First-principles data

| crystal | symmetry | case | method | remark | result | measured |
|---|---|---|---|---|---|---|
| Cu3HfS4 | Amm2, #38 | - | r2SCAN | - | states at the Fermi level 0.50 per eV per atom | - |
| ReGaSi | P4/nmm, #129 | 600 K | r2SCAN | - | lattice thermal conductivity (a) 8.0 W/(m K); lattice thermal conductivity (b) 8.0 W/(m K); lattice thermal conductivity (c) 5.2 W/(m K) | - |
| AlMo(BO3)2 | R32, #155 | - | r2SCAN+U | - | bulk modulus 209 GPa | - |
| HfSiO4 | I41/amd, #141 | P_Si–V_Hf | HSE06 | the host may rearrange around P_Si–v_Hf(+1); P_Si–v_Hf can rearrange into a lower defect | net spin moment (charge +1) 0 μB | - |
| V8Al4C3N | P-3m1, #164 | - | r2SCAN | - | electrons per atom (filled shells, V 3d) 3.9; band centre from the Fermi level (filled shells, V 3d) -2.59 eV; electrons per atom (filled shells, Al 3p) 2.3; band centre from the Fermi level (filled shells, Al 3p) -3.52 eV; electrons per atom (filled shells, C 2p) 3.2; band centre from the Fermi level (filled shells, C 2p) -4.66 eV | - |
| Li4PmDy3Se8 | R-3m, #166 | - | HSE06 | 4f levels left out | theoretical band gap 2.3 eV | - |
| Li2AcNpF8 | I-4, #82 | - | HSE06 | - | theoretical least direct gap 4.08 eV | - |
| CaCdIn4Se4S4 | F-43m, #216 | - | r2SCAN+rVV10 | - | binding energy of a hydrogen-like donor 11.6 meV; orbital radius of a hydrogen-like donor 46.9 Å; static permittivity that screens a point charge 13.2 | - |
| BaPbSn2O6 | Amm2, #38 | - | PBEsol | - | mean electron mass 0.32 electron masses | - |
| Ta2Ru5ZnB2 | P4/mbm, #127 | - | r2SCAN | - | reflectance (450 nm) 53 %; reflectance (550 nm) 52 %; reflectance (633 nm) 52 %; reflectance (650 nm) 52 % | - |
| pseudowollastonite-type SrGeO3 | C2/c | - | HSE06 | - | theoretical band gap 5.3 eV | band gap = 5.2 eV (optical transmission) |
| Cr2InTe4 | I41/amd | - | HSE06 | - | density of states within about 0.4 eV of the Fermi level 0.233 states/eV per atom; spin polarisation near the Fermi level 79.75 %; largest spin moment on one atom 3.685 μB | - |
| glassy Al17.6Si11.7Y9.8O53.6N7.3 | - | - | r2SCAN+rVV10 | a learned potential made the glass; this method failed its lab check; its conductivities tend to be low | Allen-Feldman thermal conductivity (600 K) 1.18 W/(m K) | - |
| K8CmO6 | R-3, #148 | - | HSE06 | - | theoretical least direct gap 0.91 eV | - |
| MgZrNi | Cmcm | - | r2SCAN | metallic, and in good metals electrons carry most of the heat | bulk over shear modulus 1.89; longitudinal sound speed 5.03 km/s; transverse sound speed 2.80 km/s; mean sound speed 3.12 km/s; Debye temperature 351 K; minimum lattice thermal conductivity 0.85 W/(m K) | - |
| Cu2O(SeO3) | P213 | - | r2SCAN | - | bulk over shear modulus 2.52; longitudinal sound speed 4.51 km/s; transverse sound speed 2.30 km/s; mean sound speed 2.57 km/s; Debye temperature 328 K; minimum lattice thermal conductivity 0.93 W/(m K) | - |
| w-BAs | - | temperature: 300 | r2SCAN | - | lattice thermal conductivity along c at 300 K by the Boltzmann equation in r2SCAN 883.56 W/(m K); rise in the lattice thermal conductivity in r2SCAN at 300 K with one isotope of each element 15.4 % | BAs (zincblende, F-43m): thermal conductivity = 1300 W/(m K) (single crystal, 298 K, nearly defect-free) |
| C7H8BNO2 | P212121, #19 | - | r2SCAN+rVV10 shifted to the HSE06 gap | - | onset of direct absorption at 1 per μm 4.71 eV; theoretical onset above band gap 0.04 eV; onset of direct absorption at 10 per μm 5.66 eV; direct absorption at 589 nm 0.00 per μm; efficiency of an ideal solar cell 0.5 μm thick by direct absorption 0.0 % | - |
| Sc6Cu2Al | Immm | - | r2SCAN | - | volume 21 Å³ per atom | - |
| BaAgPuSe3 | Cmcm | - | r2SCAN+rVV10 | - | energy above hull 0.0 meV/atom; cohesive energy 4.56 eV/atom; density 7.33 g/cm³; formation energy with spin-orbit coupling -1.678 eV/atom | - |
| Sc3AsS | Pnma, #62 | - | r2SCAN | - | volume 19 Å³ per atom | - |
| Ca3S5O | Imm2, #44 | - | PBEsol | doubtful | mean electronic relative permittivity 5.366; long-wavelength refractive index (mean over directions) 2.316 | - |
| CsPbPuI6 | P312 | - | r2SCAN+U | - | magnetisation 0.12 T | - |
| CaV2Al20 | Fd-3m, #227 | - | r2SCAN | - | elastic constant (C11) 175 GPa; elastic constant (C12) 57.7 GPa; elastic constant (C44) 72.1 GPa | - |